Calculated properties

Compound  Space group  System  Theory  Remark  Result  experimental value
SrPt3Al2  P6/mmm  -  r²SCAN  -  unscreened plasma energy of the conduction electrons 5.75 eV; minimum principal-axis bare plasma energy ħω_p,min 3.41 eV; energy of the lowest plasmon mode 14.47 eV; negative of the ratio of the real to the imaginary part of the permittivity at 633 nm 0.94; α<sub>s</sub> (opaque sample) 30 %  -
KMoO<sub>3</sub>(IO<sub>3</sub>)  #14  -  HSE  -  calculated electronic band gap 4.35 eV  -
SrSeO3  P21/c  -  r²SCAN  -  C11 71.7 GPa; C12 27.2 GPa; C13 26.5 GPa; C22 139 GPa; C23 29.9 GPa; C33 123 GPa  -
SbB<sub>3</sub>O<sub>6</sub>  #5  -  r²SCAN  -  bulk modulus B<sub>0</sub> 59 GPa  -
BaSr<sub>3</sub>O<sub>3</sub>  #44  -1% equibiaxial strain in (001)  GGA-PBEsol  doubtful: the gap is so narrow that the bands may be inverted  effective mass of electrons 0.32 mₑ  -
AgNb3O8  Ibam  -  r²SCAN+SOC  -  undoped Seebeck coefficient at 900 K in the density-of-states scattering model -915 μV/K  -
V<sub>5</sub>WMn<sub>6</sub>  #65  -  r²SCAN  -  net magnetization 0.18 μB/atom  -
Fe<sub>6</sub>ZnInN<sub>2</sub>  #225  -  r²SCAN+rVV10  -  density 8.02 g/cm³; formation energy with respect to competing phases 52 meV per atom; energy of cohesion 4.39 eV per atom; electronic density of states at the Fermi level N(E<sub>F</sub>) 0.74 per eV per atom  -
Y3TaO7  C2221  interstitial H  HSE  -  (+/-) CTL above the VBM 3.32 eV; (+/-) CTL below the CBM 1.83 eV  -
Ca(BF<sub>4</sub>)<sub>2</sub>  #12  positive charge carriers (holes)  r²SCAN+SOC  The holes are so heavy that they may hop rather than move in bands, which the calculation assumes  max. power factor/τ (T = 300 K) 7.8 ×10¹⁰ W/(m K² s); max. power factor/τ (T = 600 K) 7.2 ×10¹⁰ W/(m K² s); max. power factor/τ (T = 900 K) 6.2 ×10¹⁰ W/(m K² s)  -
Na<sub>2</sub>BeSiO<sub>4</sub>  #14  Al substituting for Si  HSE  -  (0/-) CTL above the VBM 1.38 eV; (0/-) CTL below the CBM 5.15 eV  -
CuS  #164  -  r²SCAN+rVV10  -  V/N 16.6 Å³/atom  CuS (P63/mmc): volume = 17.01 Å³/atom (diffraction)